Q: What does DFT (r2SCAN) give for MgCdZn2S4 (space group No. 121) (+0.75% uniaxial strain along [110])?
A: The volume is 21.7 Å³ per atom.

Q: What does GAM give for Zr6WPt (space group No. 139) (-1.6% uniaxial strain along [110])?
A: The volume is 21.0 Å³ per atom.

Q: What does DFT (r2SCAN) give for Hg2In4Pb3 (space group No. 164)?
A: The volume is 27.9 Å³ per atom.

Task: estimate the r²SCAN+D3(BJ) result for ZrTe5 (zirconium pentatelluride) (space group No. 63) (-1.5% uniaxial strain along [001]).
Answer: volume 33.4 Å³ per atom

Q: What does DFT (r2SCAN) give for Rh6FeIr (space group No. 164)?
A: The volume is 13.7 Å³ per atom.

Q: What does r²SCAN+rVV10 give for CaLa2MgN (space group No. 123)?
A: The volume is 26.7 Å³ per atom.

Q: What does r²SCAN+rVV10 give for Mo2CoAs3 (space group No. 167)?
A: The volume is 15.7 Å³ per atom.

Task: estimate the DFT (r2SCAN) result for Pb2EuAl3O8 (space group No. 224).
Answer: volume 15.3 Å³ per atom
In experiments on it, the volume is 15.11 Å³/atom (diffraction).